Calculated properties

C₂₂H₂₆CuF₆N₆O₂Si (P-1) | hybrid DFT (HSE06) | largest magnitude of the magnetisation integrated over one Cu-centred atomic sphere: 0.72 μ_B
LiSrBi (Pnma) | DFT (r2SCAN) | crystal density: 5.79 g/cm³ | formation energy ΔEcp relative to the most competing phases: -77 meV/atom | atomization energy per atom: 2.89 eV/atom
Y3Pd3Ga8 (Immm) | DFT (r2SCAN) | L* (CIELAB colour): 81 | a* (CIELAB colour): 1 | yellowness (b*): 3 | C*: 3
BiTeI/InSe heterobilayer | r2SCAN+rVV10 | interfacial binding energy (Eb): 10.64 meV Å⁻² | vdW gap width: 3.612 Å
BiSb₃S₆ (P2₁/m) | hybrid DFT (HSE06) | formation energy: -0.27 eV/atom
stannite copper cadmium germanium sulfide, electrons | HSE06 + spin-orbit coupling | maximum S²σ/τ at 600 K for abs(S) ≥ 100 μV/K: 4.6 ×10¹⁰ W/(m K² s) | maximum S²σ/τ at 900 K for abs(S) ≥ 100 μV/K: 9.7 ×10¹⁰ W/(m K² s)
Ni₂Ga₂Al (P-3m1) | DFT (r2SCAN) | modulus of elasticity in shear: 83.0 GPa | elastic modulus (E): 209 GPa | Poisson's coefficient ν: 0.26 | crystal density: 6.98 g/cm³ | bulk modulus (K): 144 GPa | universal anisotropic index: 0.19
KGaOS (Pmc2₁) | DFT (r2SCAN) | volume: 21.5 Å^3/atom
amorphous Si63C23H14 at 2.222 g/cm³ | r2SCAN+rVV10 (remark: a learned potential made the glass) | isotropic pressure: -3.6 GPa
amorphous Si83La17 oxide | r2SCAN+rVV10 (remark: a learned potential made the glass) | high-frequency dielectric constant: 2.50 | static dielectric constant: 6.24
R-3c AlF₃(01-12)/Pca2₁ ZrO₂(110) | r2SCAN+rVV10 with HSE06 band edges | ΔEv (AlF₃ relative to ZrO₂): -4.58 eV | ΔEc (AlF₃ relative to ZrO₂): 0.663 eV
Ti₅TaCo₆ (Cmmm) | DFT (r2SCAN) | absolute value of the spin moment μS at the Ti site (SOC included): 0.19 μ_B | absolute value of the spin moment μS at the Co site (SOC included): 1.43 μ_B | net spin moment μS from a spin-orbit calculation: 6.40 μB per formula unit
Y₃Mg₃Ir₂Ga (P-62m) | DFT (r2SCAN) | imaginary part of the dielectric constant due to interband transitions at 3 eV: 14 | imaginary part of the dielectric constant due to interband transitions at 5 eV: 5.2
V₄C₂AsP₃ (Pm) | r2SCAN+D3(BJ) (remark: doubtful: the cell is unstable against strain in DFT) | bulk modulus: 189 GPa
fcc palladium | PET-OMat, Reuss's bound at 300 K, on a structure that the potential relaxed and DFT didn't | bulk modulus: 150 GPa [expt.: bulk modulus = 181 GPa (fcc, 298 K)]
CdZnSe2 (I-42d) | r2SCAN + spin-orbit coupling | intrinsic thermopower at 900 K with a scattering rate proportional to the density of states: -715 μV K⁻¹
B2 PdAl (Pm-3m), +0.5% uniaxial strain along [111] | DFT (PBEsol) | volume: 14.2 Å^3/atom
Hf₂N₂S (Immm), at a temperature of 600 K | DFT (r2SCAN) | phonon frequency below which 50% of the heat is carried: 64 1/cm | phonon frequency below which 90% of the heat is carried: 481 1/cm
R-3m CaGa2As2(11-20) on P-4m2 AlGaAs2(100) [zincblende (110)] | r2SCAN+rVV10 | work of interfacial separation: 0.99 J m-2 | minimum interfacial distance: 2.44 Å | interface dipole potential: -0.75 eV
NaB3 (P4/mbm), V on Na's site | the study of a defect (r2SCAN, against HSE06's band edges) | formation energy of the defect with the Fermi level at mid-gap, under growth conditions that favour it: 3.19 eV | ΔHf of the defect at EF = E_VBM + Eg/2 on its energetically preferred site, in its most favorable growth limit: 3.19 eV
PdNiSn4 (P4/mmm), at 2 GPa | DFT (PBEsol) | frequency of the lowest Γ-point optical mode (negative values denote imaginary frequencies): 75.46 1/cm
BaMg₂O₃ (Immm), under an applied pressure of 2 GPa | PET-OMAD-S (machine-learned potential) | volume: 13.0 Å^3/atom
BaZrN₂ (P4/nmm), electrons | r2SCAN + spin-orbit coupling | maximum S²σ/τ at 900 K for abs(S) ≥ 100 μV/K: 20 ×10¹⁰ W/(m K² s)
Ca2H3Br (P-3m1) | hybrid DFT (HSE06) | lattice parameter a: 3.903 Å | unit-cell edge length c: 6.877 Å | crystal density: 2.985 g/cm³ | mean nearest-neighbor separation: 2.445 Å | shortest interatomic distance: 2.266 Å [expt.: a = 3.914, c = 6.97 Å (cell quoted from ICSD entry 420928)]
Bi₁₂FeO₂₀ (I222) | r2SCAN+U | magnetic moment per atom: 0.12 μ_B/atom
Pd₂Ge/ZnTe(001) contact | DFT (r2SCAN) | interfacial energy σ: 0.96 J m-2
YSc₂Sb₃ (I4/mmm) | SevenNet-0 (machine-learned potential) | formation energy: -1.02 eV/atom
collinsite (Ca₂Mg(PO₄)₂·2H₂O) | DFT (r2SCAN) | ν of the strongest IR band: 3205 1/cm | IR intensity of the most intense mode: 4975 km/mol | IR intensity summed over all modes: 19739 km/mol | highest polar LO phonon frequency: 3288 1/cm
Ba₄FeGa₂S₆F₄ (Pnma) | DFT (r2SCAN) | saturation magnetisation μ_0M_s: 0.13 T
SbTe₂S₆ (C2/m) | vdW-DF-cx | formation energy: -0.03 eV/atom
Ba₂Si₅N₈ (Pmn2₁) | DFT (r2SCAN) | volume: 12.6 Å^3/atom
L12 La₃In | DFT (r2SCAN) | 11 component of the elastic stiffness tensor in Voigt notation: 61.3 GPa | 12 component of the elastic stiffness tensor in Voigt notation: 23.9 GPa | 44 component of the elastic stiffness tensor in Voigt notation: 26.9 GPa